Computed values

Q: What does HSE06 give for Rb2Pt3S4 in Fmmm?
A: The total magnetic moment per atom is 0.00 μ_B/atom.

Task: estimate the r2SCAN result for YAuGa3 in I-4m2.
Answer: gallium 4p occupation number per atom 2.4 and gallium 4p band centre (filled states only, Fermi level at zero) -3.92 eV

Q: What does r2SCAN+rVV10 give for TaBS in R-3m?
A: The magnitude of the B quadrupole coupling constant is 0.372 MHz, the maximum boron nuclear quadrupole resonance (NQR) frequency is 0.186 MHz, the electric field gradient (EFG) V_zz at sulfur nuclei is -2.62 ×10²¹ V/m², the EFG asymmetry parameter η at the S site is 0.00, the magnitude of the S quadrupole coupling constant is 4.40 MHz and the maximum sulfur nuclear quadrupole resonance (NQR) frequency is 2.20 MHz.

Q: What does HSE06 give for HfZrGe2Sb2 in Imma?
A: The heat of formation is -0.63 eV atom⁻¹.

Task: estimate the HSE06 result for PdAuF5 in P-1.
Answer: calculated energy gap 1.89 eV

Q: What does r2SCAN give for NaCa2InBr6 in R3?
A: The static dielectric constant is 9.3.

Task: estimate the r2SCAN result for CrO2 in Pa-3.
Answer: volume 8.7 Å3/atom
As measured, CrO2 (P42/mnm) has a volume of 9.50 Å³/atom (diffraction).

Q: What does r2SCAN give for LaRh2GaSi in P4/nmm?
A: The reflectance (λ = 450 nm) is 49 %, the reflectance (λ = 550 nm) is 47 %, the reflectance (λ = 633 nm) is 50 % and the reflectance (λ = 650 nm) is 51 %.

Q: What does r2SCAN+rVV10 with HSE06 band edges give for Pnma SrCaGe(001) on P63/mmc MoTe2(0001)?
A: The valence band offset of SrCaGe with respect to MoTe2 is 0.824 eV and the conduction band offset of SrCaGe with respect to MoTe2 is 0.472 eV.

Q: What does HSE06 give for BaMgAg2As2O8 in P-3?
A: The calculated energy gap is 3.54 eV.

Task: estimate the PBEsol result for LaYbSe2S in Cmc2_1 (+2.25% [010] uniaxial strain, lateral dimensions fixed).
Answer: effective mass of electrons 0.55 m_0

Q: What does r2SCAN give for Hf5Ge4 in Pnma?
A: The N(E_F) with SOC is 0.37 per eV per atom.